Computed values

Calculations on trirutile zinc tantalate with r2SCAN shifted to the HSE06 gap yield a refractive index at long wavelengths of 2.17, an electronic permittivity of 4.69, a refractive index at 589 nm of 2.23, a birefringence at long wavelengths of 0.067, a birefringence at 589 nm of 0.066 and a Abbe number of 28.
With DFT-r2SCAN, we obtain for the IrCo2Pt(100) surface (space group No. 129) (5.6 Å thick film) a work function of 5.1 eV.
Calculations on Cs2HgGeSe4 (space group No. 121) (under uniaxial strain of -2.4% in the [110] direction) with DFT-PBEsol yield an energy relative to the unstrained cell of 0.843 meV/atom and a uniaxial stress, positive in tension of -0.356 GPa.
Calculations on Li3NiFe3O8 (space group No. 166) with r2SCAN+U yield an electron mass (in the ab plane) of 1.0 m_e and an electron mass (along c) of 2.2 m_e.
Calculations on Sr2CaPdPt6B2 (space group No. 166) with DFT-r2SCAN yield a field gradient's asymmetry (B) of 0.00.
Calculations on C9H5F3MoO3 (space group No. 1) (at 4 GPa) with r2SCAN+D3(BJ)-ATM yield a volume of 10 Å³/atom. In experiments on C9H5F3MoO3 (P1) at ambient pressure, the volume is 12.06 Å³/atom (123 K, diffraction).
Calculations on Ti4RhPd (space group No. 123) (biaxially strained by -1% in the (001) plane) with PET-OMat-S (machine-learned potential) yield a lowest optical phonon at the zone centre (negative if imaginary) of 97.97 cm⁻¹.
Calculations on YN (space group P63/mmc) (at 600 K) with DFT-r2SCAN yield a median speed (heat carriers along the worst direction) of 2.7 km/s and a median lifetime (heat carriers along the worst direction) of 14 ps.
Calculations on the (01-12) surface of Ba3(AsO4)2 (space group R-3m) (ending in O over Ba) with DFT-r2SCAN yield an outer atoms move out from slab middle (O) of 0.14 Å.
With r2SCAN+rVV10, we obtain for ordered Cr2Se0.5S2.5 (space group No. 5) a bulk modulus of 89 GPa.
Calculations on HfNb2MoC4 (space group No. 12) (under uniaxial strain of -0.75% in the [001] direction) with LAK yield a density of states within about 0.2 eV of the Fermi level of 0.408 states/eV per atom.
With DFT-r2SCAN, we obtain for Co21Sn2B6 (space group No. 225) a density of 8.80 g/cm³, a cohesive energy of 5.01 eV/atom and a states at Fermi level of 0.93 per eV per atom.
With r2SCAN+U+rVV10 shifted to the HSE06 gap, we obtain for Tl2PbVCl6 (space group P-1) a refractive index at 589 nm (at 35° from a) of 2.06, a refractive index at 589 nm (at 56° from c) of 2.08 and a refractive index at 589 nm (at 53° from b) of 2.10.
Calculations on the v_Se defect in zincblende magnesium selenide (at the defect's most favorable μ limit) with r2SCAN+rVV10 with HSE06 band edges yield a formation energy with Fermi level at valence band top (charge +2) of -2.23 eV, a formation energy with Fermi level at valence band top (charge +1) of -0.31 eV, a formation energy with Fermi level at valence band top (charge 0) of 1.67 eV and a formation energy with Fermi level at valence band top (charge -1) of 5.48 eV.
With r2SCAN+rVV10, we obtain for CaSnS2 (space group P21/m) a formation energy of -1.5 eV/atom.
Calculations on SnNi3 (space group No. 139) with PET-OMat-S (machine-learned potential) yield a bulk modulus of 160 GPa.
With LAK, we obtain for A15 V3Rh a volume of 14 Å³/atom. In the lab, it shows a volume of 13.54 Å³/atom (diffraction).
With r2SCAN+rVV10, we obtain for C9H16B10O (space group No. 2) a nearest neighbours (C–H) of 1.08 Å, a nearest neighbours (H–B) of 1.18 Å, a nearest neighbours (C–O) of 1.37 Å, a nearest neighbours (C–C) of 1.38 Å and a nearest neighbours (B–O) of 1.41 Å.
Calculations on LiLu(CN2)2 (space group No. 60) with DFT-r2SCAN yield a nearest neighbours (C–N) of 1.21 Å, a nearest neighbours (Li–N) of 2.20 Å and a nearest neighbours (Lu–N) of 2.26 Å.
Calculations on Cu2Au3Ga (space group Cmmm) with DFT-r2SCAN yield a volume of 15 Å³/atom.
With r2SCAN + SOC, we obtain for electrons in SrTeS2 (space group No. 15) (remark: The undoped crystal's own electrons and holes change the coefficient by 10 μV/K or more up to 10¹⁸ per cm³ at 900 K, and the second set's often at heavier doping and lower temperature too. Those values hang on the gap, and on giving electrons and holes the same relaxation time. r2SCAN usually makes a gap too narrow. HSE06 gives these bands a gap of 1.45 eV) a Seebeck coefficient at 900 K (doping 1e+18 per cm³) of -485 μV/K, a Seebeck coefficient at 900 K (doping 1e+19 per cm³) of -443 μV/K, a Seebeck coefficient at 900 K (doping 1e+20 per cm³) of -264 μV/K and a Seebeck coefficient at 900 K (doping 1e+21 per cm³) of -130 μV/K.
Calculations on the Zr_Lu defect in LuBiO3 (space group No. 62) (at the defect's most favorable μ limit) with r2SCAN with HSE06 band edges yield a formation energy with Fermi level at valence band top (charge +1) of -1.46 eV, a formation energy with Fermi level at valence band top (charge 0) of 1.59 eV and a formation energy with Fermi level at valence band top (charge -1) of 4.12 eV.
With DFT-PBEsol, we obtain for CuCoBr2I2 (space group P1) a formation energy of -0.3 eV/atom.
With DFT-r2SCAN, we obtain for Bi2ZnO6 (space group No. 136) a resistivity times mean free path along worst axis of 596 ×10⁻¹⁶ Ω m².